According to r²SCAN, IrNiY₃ in C2/m has a mean atomic volume of 23.1 Å3/atom.
At the r²SCAN level, ScRuZn4 in F-43m shows a mean atomic volume of 14.3 Å3/atom.
According to HISS, HfAu5Al4 in P4/mmm has a mean atomic volume of 16.7 Å3/atom.
At the r²SCAN+rVV10 level, Bi₉Al₄Ba₇ in Pmmn shows a mean atomic volume of 37.2 Å3/atom.
At the r²SCAN+U level, TlFeF6 in P-31c shows a mean atomic volume of 13.7 Å3/atom.
Experiment gives Np (Pnma) a volume of 19.22 Å³/atom (diffraction). At the CHGNet 0.3.0 (machine-learned potential) level, Np in P4/nmm shows a mean atomic volume of 18.5 Å3/atom.
At the r²SCAN level, Mn₄Y₃LaSi₄ in P4mm shows a mean atomic volume of 20.1 Å3/atom.
At the r²SCAN level, GaZnMg₄ in R3̄m shows a mean atomic volume of 22.2 Å3/atom.
At the r²SCAN+U level, Na2LiTiF6 in P21/c shows a mean atomic volume of 11.4 Å3/atom.
At the r²SCAN level, Mg₃YCaLiN₄ in P1 shows a mean atomic volume of 12.6 Å3/atom.
According to GGA-PBEsol, Na2HI in P4/mmm has a mean atomic volume of 27.0 Å3/atom.
According to SCAN+rVV10, In₂ScLa₅N₂ in I4/mmm has a mean atomic volume of 25.1 Å3/atom.
At the CHGNet 0.3.0+D3(BJ) (machine-learned potential) level, MoSSe in Cm (biaxial ε∥ = +1.5%, (100) plane) shows a mean atomic volume of 18.7 Å3/atom.
At the r²SCAN level, Al₂Pt₄Ni₃ in C2/m shows a mean atomic volume of 13.3 Å3/atom.
Experiment gives unstrained Ti5Te4 (I4/m) a volume of 21.65 Å³/atom (diffraction). At the r²SCAN level, Ti₅Te₄ in I4/m (biaxial ε∥ = +0.8%, (100) plane) shows a mean atomic volume of 21.9 Å3/atom.
According to r²SCAN, NbPt12In3 in P4/mmm has a mean atomic volume of 16.0 Å3/atom.